Measured properties

[experimental] CuAlO2 (delafossite, R-3m, hexagonal axes, Z = 3): cell volume V = 119.7 Å³, or 9.98 Å³ per atom
[experimental] InSn2I5 (I4/mcm, Z = 4, crystal structure refinement): cell volume V = 1183 Å³, or 36.96 Å³ per atom
[experimental] URh2Ge2 (ThCr2Si2 type, I4/mmm, Z = 2, polycrystal): cell volume V = 168.7 Å³, or 16.87 Å³ per atom
[experimental] Mn2Sn (B8, P63/mmc, Z = 2): cell volume V = 91.13 Å³, or 15.19 Å³ per atom
[experimental] BaO (Fm-3m, Z = 4, 298 K, stoichiometric, second camera, X-ray diffraction): cell volume V = 170 Å³, or 21.24 Å³ per atom
[experimental] Ba5Nd8Mn4O21 (I4/m, Z = 2, diffraction): cell volume V = 1183 Å³, or 15.57 Å³ per atom
[experimental] Co2CrAl (L2_1, Fm-3m, Z = 4): cell volume V = 188.6 Å³, or 11.79 Å³ per atom
[experimental] K2NaAlH6 (cubic elpasolite, Fm-3m, 40 atoms per cell, powder, synchrotron XRD): cell volume V = 535.6 Å³, or 13.39 Å³ per atom
[experimental] Hf5Ga3 (P63/mcm, 16 atoms per cell, diffraction): cell volume V = 311.7 Å³, or 19.48 Å³ per atom
[experimental] TaSnSe2 (P63/mmc, 8 atoms per cell, powder X-ray diffraction): cell volume V = 186.2 Å³, or 23.27 Å³ per atom
[experimental] Y3Ni13B2 (P6/mmm, Z = 1, 233 K, neutron powder diffraction): cell volume V = 232.6 Å³, or 12.92 Å³ per atom
[experimental] K3As (D0_18, P63/mmc, Z = 2): cell volume V = 295.7 Å³, or 36.96 Å³ per atom